First-principles data

amorphous Hf0.71Zr0.15Nb0.14O2.07 / r2SCAN (remark: a learned potential made the glass) / static dielectric constant: 21.746
rhombohedral KNa2GdBr6 [#146] / r2SCAN+rVV10 / mean Bader basin volume (K): 21.9 Å³ / mean Bader basin volume (Na): 9.9 Å³ / mean Bader basin volume (Gd): 17.0 Å³ / mean Bader basin volume (Br): 43.2 Å³
monoclinic MgCdZn2Se2S2 [#8] / r2SCAN (remark: without LO-TO splitting) / highest zone-center phonon frequency: 350 cm-1
monoclinic Li3Ce2MnS6 [#12] / r2SCAN / magnetisation: 0.29 T / spin polarisation at Fermi level: 100 %
monoclinic Y2Co2Ga3 [#12] / r2SCAN / elastic constant (C46): 0.9 GPa
cubic Ra2GdTaO6 [#225] / r2SCAN / sizes of spin moments (with spin-orbit coupling, Gd): 6.81 μB / net spin moment (with spin-orbit coupling): 6.97 μB per formula unit
HfRh on c-BN(001) / r2SCAN with HSE06 band edges (remark: this method failed its lab check) / electron barrier: 3.03 eV / hole barrier: 2.75 eV
monoclinic Mn5Fe [#12] / r2SCAN / nearest neighbours (Mn–Fe): 2.55 Å
NaCl-type ZrAs / r2SCAN / density: 6.78 g/cm³ / energy above competing phases: 64 meV/atom / cohesive energy: 5.54 eV/atom / states at Fermi level: 0.51 per eV per atom
orthorhombic Y2MgRu2 [#71] / r2SCAN / net magnetic moment: 0.00 μB/atom
α-BiTaO4(101) surface, Bi termination above O, from the bulk band edges / HSE06 / surface ionization energy: 6.47 eV
Mg4Pd2Cu [R-3m] / r2SCAN / field gradient Vzz (Pd): 0.78 ×10²¹ V/m² / field gradient's asymmetry (Pd): 0.00 / quadrupole coupling size (Pd): 12.4 MHz / highest NQR line (Pd): 3.71 MHz / field gradient Vzz (Cu): 0.69 ×10²¹ V/m² / field gradient's asymmetry (Cu): 0.00
monoclinic K2YPaS4 [#10] / r2SCAN+rVV10 / sizes of spin moments (with spin-orbit coupling, Pa): 1.11 μB
cubic Mg3W2Al18(111) surface [#227], 3 Al termination above 3 Al and Mg / r2SCAN / work function: 4.43 eV
AlN(10-10) [P63mc] deposited on Ca2ZnN2(001) [I4/mmm], lattice match 3 / r2SCAN+rVV10 / work of separation: 1.32 J/m² / shortest distance across: 2.02 Å / interface dipole: 3.04 eV
magnetite (Fe3O4) [#227] / PBEsol / bulk modulus: 184 GPa; vs experimental value: bulk modulus = 181 GPa (cubic inverse spinel, 300 K, X-ray diffraction in diamond anvil cell)
MgNi3Zn2 [P4/mmm] / r2SCAN / absorption of a small sphere in water (400 to 700 nm): 25 μm²/μm³ / absorption of a small sphere in water (700 to 1350 nm): 5.1 μm²/μm³
orthorhombic Cs2Ni3Se4 [#69], 300 K / r2SCAN+rVV10 / frequency below which heat is carried (50%): 40 cm-1 / frequency below which heat is carried (90%): 108 cm-1
tetragonal Mn4Pd5Zn [#123] / r2SCAN / largest spin moment within a sphere: 4.13 μB
tetragonal C12H36Cl2P4W [#121] / r2SCAN+rVV10 / electron density of states mass: 3.7 m_e / effective density of conduction states at 300 K: 1.8e+20 per cm³ / distance to the next conduction band of its spin: 0.00 eV / distance to the conduction bottom of the other spin: 1.32 eV / hole mass: 21 m_e / hole density of states mass: 12 m_e
monoclinic Cu2MnSnTeSe3 [#8] / r2SCAN+rVV10 / band centre from the valence band top (filled shells, Se 4p): -3.76 eV
Nb3MoC4 [Pm-3m] / r2SCAN / shear modulus: 207 GPa / Young's modulus: 511 GPa
trigonal Ba3AlSb2O9 [#164] / r2SCAN / shear modulus: 93.8 GPa / Young's modulus: 234 GPa / Poisson ratio: 0.25 / density: 6.78 g/cm³ / hydrostatic bulk modulus: 155 GPa / universal anisotropy index: 0.28
monoclinic GaAl4P2N3 [#5] / r2SCAN / mean distance from P to its 4 nearest neighbours: 2.308 Å / mean distance from N to its 4 nearest neighbours: 1.955 Å